Calculated properties

crystal  space group  case  theory  remark  theoretical band gap [eV]  experiment
BiCu3S3  P212121  -  HSE06, corrected for spin-orbit coupling  -  1.4  optical gap = 1.4 eV (direct forbidden Tauc fit, optical absorption)
trigonal CdBa$_{3}$Si$_{2}$O$_{8}$  P$\bar{3}$m1  -  HSE06  -  5.6  -
monoclinic Ta$_{4}$Hf$_{3}$N$_{7}$  C2/m  -  HSE06  -  0.0  -
rhombohedral CdPbS$_{2}$  R$\bar{3}$m  -  HSE06  -  1.5  -
orthorhombic Pb$_{2}$SrS$_{3}$  Immm  -  HSE06  -  2.0  -
HfZrGeN  P-6m2  -  r2SCAN-L  -  0.0  -
monoclinic CuGaS$_{2}$O$_{8}$  C2/m  -  HSE06  -  3.8  -
triclinic HgTlNa$_{2}$F$_{8}$  P$\bar{1}$  -  HSE06  -  2.2  -
cubic PtV$_{3}$C  Pm$\bar{3}$m  -  r²SCAN  -  0.0  -
monoclinic Nb$_{3}$W$_{5}$  Pm  -  HSEsol  -  0.0  -
monoclinic InYS$_{2}$  C2  -  HSE06  -  0.9  -
ZnTe  R-3m  -  HSE06  -  1.8  ZnTe (zinc blende, F-43m): band gap = 2.25 eV
cubic SrRbBO$_{3}$  P2$_{1}$3  -  r²SCAN  -  3.6  -
rhombohedral MnGe$_{2}$Te$_{4}$  R$\bar{3}$m  -  HSE06  -  0.0  -
rhombohedral RhPb$_{4}$Sb$_{3}$O$_{13}$  R3m  -  HSE06  -  1.4  -
LiTlTiF6  P312  -  r²SCAN  -  3.8  -
PbBiSe2F  P4/nmm  -  HSE06  -  1.2  -
cubic RhCoCr$_{4}$  F$\bar{4}$3m  -  PBEsol+SOC  -  0.0  -
tetragonal Al$_{2}$In$_{4}$Sb$_{3}$As$_{3}$  P$\bar{4}$m2  +2.4% (001) biaxial strain, out-of-plane dimension fixed  r²SCAN  doubtful: the gap is so narrow that the bands may be crossed or inverted  0.1  -
triclinic PbNaP$_{3}$O$_{9}$  P$\bar{1}$  -  r²SCAN  -  5.3  -
C16H13FN2O2  P-1  -  HSE06  -  3.5  -
tetragonal AlRh$_{2}$W  P4/mmm  -1% equibiaxial strain in (100)  HSE06  -  0.0  -
monoclinic Ge$_{4}$SSe$_{3}$  Pm  -  PBE0  -  2.3  GeS0.25Se0.75 (alloy, Pnma): band gap = 1.27 eV (nanostructure, diffuse reflectance)
hexagonal NiY$_{2}$P$_{2}$  P6$_{3}$/mmc  -  HSE06  -  0.0  -